Na2TlPSe4 (space group I-42m) was studied in hybrid DFT (HSE06), where its volume equals 28.9 Å³ per atom.
HgF2 (100) [Fm-3m]/MoSe2 (0001) [P63/mmc], lattice match 2 was studied in r2SCAN+rVV10, where its work of separation equals 0.388 J/m² and its shortest distance across equals 2.95 Å.
Ba5YS6 (space group C2/m) was studied in r2SCAN+rVV10, where its elastic constant (C46) equals 14.7 GPa.
HgIn2NpBr6 (space group R3) was studied in r2SCAN+U, where its volume equals 41.6 Å³ per atom.
CaPdSeO6 (space group P312) was studied in DFT (r2SCAN), where its largest Pockels coefficient equals 1.87 pm/V, its largest n3r equals 25.7 pm/V and its largest n3r over the permittivity along the field equals 2.15 pm/V.
Within r2SCAN+rVV10, La6Bi2SbSe3 (space group C2/m) is found to have a bulk modulus of 64 GPa.
Within r2SCAN with hybrid band edges, a film of amorphous Al0.8La0.2O1.5 on 4H-SiC (remark: a learned potential made the glass) is found to have a hole barrier of 2.513 eV.
Hf3Mo2Zn (space group Cmmm) was studied in DFT (r2SCAN), where its mean Bader basin volume (Hf) equals 15.3 Å³, its mean Bader basin volume (Mo) equals 21.9 Å³ and its mean Bader basin volume (Zn) equals 18.9 Å³.
Within DFT (r2SCAN), YPdPb (space group P-62m) is found to have a states at the Fermi level of 0.31 per eV per atom.
Al on In's site in InAlN2 (space group Pmc21) (in equilibrium with the phases into which the crystal would decompose) was studied in r2SCAN with HSE06 band edges, where its formation energy with Fermi level in mid gap equals 0.25 eV.
Within r2SCAN+rVV10, SrLaPd (space group Cmcm) (remark: metallic, and in good metals electrons carry most of the heat) is found to have a bulk over shear modulus of 2.61, a longitudinal sound speed of 2.92 km/s, a transverse sound speed of 1.47 km/s, a mean sound speed of 1.65 km/s, a Debye temperature of 151 K and a minimum lattice thermal conductivity of 0.31 W/(m K).
Within r2SCAN+rVV10, C6H4PbS2 (space group P21/c) is found to have an electron effective mass of 0.64 electron masses.
Within r2SCAN+rVV10 shifted to the HSE06 gap, K6AgBr5 (space group C2/m) is found to have a refractive index at long wavelengths of 1.75, an electronic permittivity of 3.07, a refractive index at 589 nm of 1.85, a birefringence at long wavelengths of 0.002, a birefringence at 589 nm of 0.004 and a Abbe number of 8.9.
Within r2SCAN+U, LaCo3O6 (space group C2/m) is found to have an isochoric specific heat at 298 K of 0.424 J/(g K).
BaAlBi2 (space group P4/nmm) was studied in r2SCAN+rVV10, where its mean interband ε2 from 800 to 2500 nm equals 12.
Within r2SCAN with HSE06 band edges, the N_S defect in Cu3NbSe2S2 (space group Cmm2) (growth conditions giving the lowest defect formation energy) (remark: further charges may be stable) is found to have a formation energy with Fermi level in mid gap of 2.46 eV.
Within DFT (r2SCAN), LaAuSi2 (space group Cmcm) is found to have an electrons per atom (filled shells, La 5d) of 2.2, a band centre from the Fermi level (filled shells, La 5d) of -2.84 eV, an electrons per atom (filled shells, La 4f) of 0.2, a band centre from the Fermi level (filled shells, La 4f) of -1.92 eV, an electrons per atom (filled shells, Au 5d) of 9.4 and a band centre from the Fermi level (filled shells, Au 5d) of -6.23 eV.
potassium stannate trihydrate (space group R-3) (T = 300 K) was studied in DFT (r2SCAN), where its lattice thermal conductivity (a) equals 2.3 W/(m K), its lattice thermal conductivity (b) equals 2.3 W/(m K) and its lattice thermal conductivity (c) equals 2.9 W/(m K).
Y2CuAu3Ga4 (space group P-4m2) was studied in DFT (r2SCAN), where its elastic constant (C11) equals 146 GPa, its elastic constant (C12) equals 74.7 GPa, its elastic constant (C13) equals 100 GPa, its elastic constant (C33) equals 151 GPa, its elastic constant (C44) equals 35.5 GPa and its elastic constant (C66) equals 30.1 GPa.
Within r2SCAN+rVV10, BaNiIn (space group P21/m) is found to have a resistivity times mean free path along worst axis of 56.8 ×10⁻¹⁶ Ω m².
Cd3Zn2Te5 (space group I-4m2) was studied in PET-OMAD-S (machine-learned potential), where its bulk modulus equals 42 GPa.
Within DFT (r2SCAN), LaOs2B2 (space group Fddd) is found to have a shear modulus of 66.4 GPa, a Young's modulus of 179 GPa, a Poisson ratio of 0.35, a density of 11.7 g/cm³, a hydrostatic bulk modulus of 198 GPa and a universal anisotropy index of 0.63.
Within DFT-PBEsol, hafnium disilicide (space group P6422) is found to have a volume of 15.8 Å³ per atom. In experiments on HfSi2 (Cmcm), the volume is 16.23 Å³/atom (diffraction).
Within DFT (r2SCAN), TlTe2O6 (space group Fd-3m) is found to have an interband ε2 (3 eV) of 0.16 and an interband ε2 (5 eV) of 2.0.
The Mn_Nb defect in niobium diarsenide (space group C2/m) (1 out of 16) was studied in OFR2 (remark: doubtful: it includes the strain energy of another functional's geometry), where its substitution energy equals 2.02 eV.
Within DFT (r2SCAN), FrRbAg2Te2 (space group P-3m1) is found to have a calculated smallest direct gap of 0.828 eV.
Within DFT (r2SCAN), CaCo2Si2 (space group I4/mmm) is found to have a highest phonon frequency of 402 cm-1, a mean phonon frequency of 267 cm-1, a Debye temperature of the mean phonon frequency of 513 K, a widest phonon gap of 92 cm-1, a zero point energy of 49.7 meV/atom and an isochoric specific heat at 298 K of 0.502 J/(g K).
Within a photodiode's simulation (drift-diffusion, with HSE06's gap and carriers and r2SCAN+rVV10's spectrum), ZnInAlTe4 (space group P2/m) is found to have a photodiode bandwidth of 2.72 GHz, a bandwidth-efficiency product of 0.12 GHz, a saturation current density of 546.7 A/cm² and a quantum efficiency at 980 nm of 4 %.
Within r2SCAN+U+rVV10 shifted to the HSE06 gap, RbBa2CrCl8 (space group P-1) is found to have a refractive index at long wavelengths of 1.79, an electronic permittivity of 3.20, a refractive index at 589 nm of 1.83, a birefringence at long wavelengths of 0.040, a birefringence at 589 nm of 0.043 and a Abbe number of 28.
Cs4Sr3F10 (space group I4/mmm) was studied in DFT (r2SCAN), where its electron density of states mass equals 0.54 m_e, its effective density of conduction states at 300 K equals 1e+19 per cm³, its distance to the next conduction band equals 0.42 eV, its hole density of states mass equals 36 m_e, its effective density of valence states at 300 K equals 5.3e+21 per cm³ and its distance to the next valence band equals 0.01 eV.
The Mg_Zn⁰ defect in MgScAu4Zn2 (space group R-3m) (supercell size: 32 atoms) was studied in DFT (r2SCAN), where its density of states within about 0.4 eV of the Fermi level equals 0.335 states/eV per atom.
The Sn_Bi defect in Sr2Bi2O2Se3 (space group C2/m) was studied in r2SCAN with HSE06 band edges (remark: further charges may be stable), where its transition level above valence band (+1/-1) equals 0.48 eV and its transition level below conduction band (+1/-1) equals 1.21 eV.